Researchers measured Ho2O2Se (hexagonal La2O3 type, P-3m1, Z = 1) and found that its cell volume V is 84.92 Å³. Researchers measured Re7B3 (hexagonal, P63mc, 20 atoms per cell) and found that its cell volume V is 237.7 Å³. When KFeF3 (perovskite, Pm-3m, Z = 1, cubic or pseudocubic perovskite cell) is measured, the cell volume V is 70.04 Å³. When MnPd3 (I4/mmm, 16 atoms per cell, diffraction) is measured, the cell volume V is 237.3 Å³. Researchers measured LiMn1.5Zn0.5O4 (alloy, cation-ordered spinel, P213, 56 atoms per cell, powder, nominal composition, X-ray diffraction) and found that its cell volume V is 547.7 Å³. Researchers measured SbSBr (Pnma, 12 atoms per cell, diffraction) and found that its cell volume V is 312.1 Å³. Researchers measured CsMgAsH12O10 (F-43m, Z = 4, 293 K, diffraction) and found that its cell volume V is 1049 Å³. Researchers measured Zn3WN4 (Pmn21, 16 atoms per cell, synchrotron powder XRD) and found that its cell volume V is 198.4 Å³. Researchers measured C10H8ClNO (P-1, 42 atoms per cell, 100 K, diffraction) and found that its cell volume V is 414 Å³. When LuFe4P12 (filled skutterudite, Im-3, 34 atoms per cell) is measured, the cell volume V is 470.4 Å³. When Fe2B(PO4)3 (hexagonal, P63/m, 36 atoms per cell, single crystal) is measured, the cell volume V is 414.6 Å³. When TbCoC2 (Amm2, Z = 2, polycrystal, X-ray diffraction) is measured, the cell volume V is 97.72 Å³.